Measured properties

formula, source, unit cell volume [Å³]
"NdRu4P12 (filled skutterudite, Im-3, Z = 2)", measured, 519
"TbAl7Au3 (R-3c, hexagonal axes, 66 atoms per cell, diffraction)", measured, 1172